Computed values

CaFe4O6 [Cmcm, No. 63] / r²SCAN+U shifted to the HSE06 gap / long-wavelength limit of the optical refractive index n_∞: 2.34 / ε_∞: 5.46 / refractive index n (λ = 589 nm): 2.27 / static electronic birefringence: 0.130 / Δn at 589 nm: 0.480 / photon energy hν at the 1 per micron onset of direct absorption: 1.47 eV
BaCaMgSb2 [Cmc21] / r²SCAN + spin-orbit coupling (remark: The undoped crystal's own electrons and holes change the coefficient by 10 μV/K or more up to 10¹⁸ per cm³ at 600 K and up to 10¹⁹ at 900 K, and the second set's often at heavier doping and lower temperature too. Those values hang on the gap, and on giving electrons and holes the same relaxation time. r2SCAN usually makes a gap too narrow. HSE06 gives these bands a gap of 0.63 eV) / σ/τ at zero doping and T = 300 K: 7e-05 ×10¹⁸ per Ω m s / σ/τ at zero doping and T = 600 K: 0.024 ×10¹⁸ per Ω m s / σ/τ at zero doping and T = 900 K: 0.22 ×10¹⁸ per Ω m s
La2MnPt4Ge3 [P-4m2, No. 115] / r²SCAN / density of states at the Fermi energy: 0.43 per eV per atom
VCo3Si4 [R3] / PET-OMat-S (machine-learned potential) / lowest q = 0 optical phonon frequency ν_opt (minus sign if imaginary): 149.7 cm-1
MgSn2Se4 [C2/m, No. 12] / r²SCAN+rVV10 / shear modulus: 25.5 GPa / Young modulus: 64.0 GPa / transverse contraction ratio: 0.26 / volumetric mass density: 5.48 g cm⁻³ / bulk modulus B: 43.5 GPa / elastic anisotropy index Aᵁ: 0.51
C6H12S2 [P-1, No. 2], P = 0.5 GPa / r²SCAN+D3(BJ) / calculated bandgap energy: 2.42 eV
ScPd8Sb2 [C2/m, No. 12] / r²SCAN / absolute value of the nuclear quadrupole coupling constant of antimony: 114 MHz / highest zero-field quadrupole resonance frequency of the Sb nuclei: 32.7 MHz
Cs3SnGe2Cl9 [P-3m1, No. 164] / r²SCAN+rVV10 / formation energy: -1.62 eV atom⁻¹
V3CrB4 [Pmm2, No. 25] / r²SCAN / hyperbolic bandwidth: 0.00 eV / mean interband ε″ (800–2500 nm): 38
cubic calcium fluoride, complex of a substitutional Y impurity at the Ca site and a substitutional Y impurity at the Ca site / HSE (remark: the host may rearrange around Y_Ca–Y_Ca(0)) / net spin moment at charge 0: 0 μB
NbPt12Sn3 [P4/mmm, No. 123] / r²SCAN / N(E_F) including spin-orbit coupling: 0.30 per eV per atom
NaBiTi2O6 [R3] / HSE / calculated bandgap energy: 4.05 eV; vs measured: Bi0.5Na0.5TiO3 (rhombohedral perovskite, R3c): band gap = 3.3 eV
RhSiSe [Pbca, No. 61] / HSE / calculated direct band gap: 1.32 eV
2H-LiTaS2 / r²SCAN+rVV10 / volumetric mass density: 6.73 g cm⁻³ / formation energy with respect to competing phases: 40 meV/atom / E_coh: 5.45 eV atom⁻¹
SrNiSn [C2/m] / SevenNet-0 (machine-learned potential) / Θ_D (elastic): 193.9 K
Pd12Au3Sb [P4/mmm] / r²SCAN / μ_0M: 0.050 T / spin polarization at the Fermi level: -14 %
ordered Ga1.5Al0.5O3 [P-1, No. 2] / r²SCAN / energy above hull (E_hull): 3 meV/atom / E_coh: 5.30 eV atom⁻¹ / volumetric mass density: 5.42 g cm⁻³
K3NaTh2Se6 [C2/m, No. 12] / r²SCAN+rVV10 / d_NN(Th–Se): 2.75 Å / d_NN(Na–Se): 3.05 Å / d_NN(K–Se): 3.23 Å
Cu3(BO3)2 [P21/c] / r²SCAN+U / maximum local magnetic moment: 0.73 μB / μ_0M: 0.00 T / energy of the lowest non-ferromagnetic order relative to the ferromagnetic state: -10 meV per magnetic atom
silver orthotellurate [R-3, No. 148] / r²SCAN / B/G: 4.25 / longitudinal sound velocity: 3.42 km/s / v_t: 1.45 km/s / Debye velocity: 1.64 km/s / Debye temperature (Θ_D): 201 K / minimum lattice thermal conductivity: 0.60 W m-1 K-1
Sc3RuIr2Ge3 [Amm2] / r²SCAN / scandium 3d density of states at the Fermi energy per eV per scandium atom: 0.33 / ruthenium 4d density of states at the Fermi energy per eV per ruthenium atom: 0.56 / iridium 5d density of states at the Fermi energy per eV per iridium atom: 0.30 / germanium 4s density of states at the Fermi energy per eV per germanium atom: 0.013 / germanium 4p density of states at the Fermi energy per eV per germanium atom: 0.23
MgPd5P [P4/mmm, No. 123] / r²SCAN / combined compliance S11 + S12 (0 K): 3.71 1/TPa / S13 at 0 K: -1.71 1/TPa / S33 at 0 K: 5.87 1/TPa
a-La0.59Si0.3Zr0.11O1.71 / r²SCAN+rVV10 (remark: a learned potential made the glass) / specific mass: 5.25 g cm⁻³
Ta7Ir6B8 [P6/m, No. 175] / r²SCAN / ρλ figure of merit along the worst transport axis: 38.3 ×10⁻¹⁶ Ω m²
CaAuHg3 [I4mm, No. 107] / PET-OMat-S (machine-learned potential) / lowest q = 0 optical phonon frequency ν_opt (minus sign if imaginary): 20.31 cm-1
CaMg2SbAs [P3m1, No. 156] / r²SCAN+rVV10 / frequency of the highest phonon mode: 316 cm-1 / maximum ω_LO(Γ): 286 cm-1 / average phonon wavenumber: 174 cm-1 / Debye temperature from the first moment of the phonon density of states: 333 K / widest phononic band gap: 0 cm-1 / zero-point vibrational energy: 32.3 meV/atom
CdNpMoO6 [P42nm, No. 102] / r²SCAN / Np-projected spin moment magnitude from a calculation with spin-orbit coupling: 2.34 μB
BaY2Si2O7F2 [P-1, No. 2], (10-3)-oriented surface, top layer half a plane of O, then half a plane of O and F, from the bulk band edges / HSE / surface ionization energy: 8.13 eV
Ti2In2C [R-3m, No. 166] / r²SCAN / main component V_zz of the EFG tensor at Ti: 2.48 ×10²¹ V/m² / η_Q(Ti): 0.00 / absolute value of the nuclear quadrupole coupling constant of titanium: 14.8 MHz / highest zero-field quadrupole resonance frequency of the Ti nuclei: 3.17 MHz / main component V_zz of the EFG tensor at In: -19.8 ×10²¹ V/m² / η_Q(In): 0.00
Sc2ZrAl [I4/mmm] / r²SCAN / intensity reflection coefficient at 450 nm: 49 % / intensity reflection coefficient at 550 nm: 61 % / intensity reflection coefficient at 633 nm: 54 % / intensity reflection coefficient at 650 nm: 55 %
VSb2Se4 [C2/m, No. 12] / r²SCAN+rVV10 / average second-order on-site IFC of V atoms: 118 N/m / average second-order on-site IFC of Sb atoms: 104 N/m / average second-order on-site IFC of Se atoms: 95 N/m
Cu2(OH)3Cl [P21/m] / r²SCAN+rVV10 / elastic stiffness constant C44: 31.6 GPa / elastic stiffness constant C55: 15.8 GPa / elastic stiffness constant C66: 20.3 GPa / elastic stiffness constant C15: -3.1 GPa / elastic stiffness constant C25: -0.8 GPa / elastic stiffness constant C35: -2.1 GPa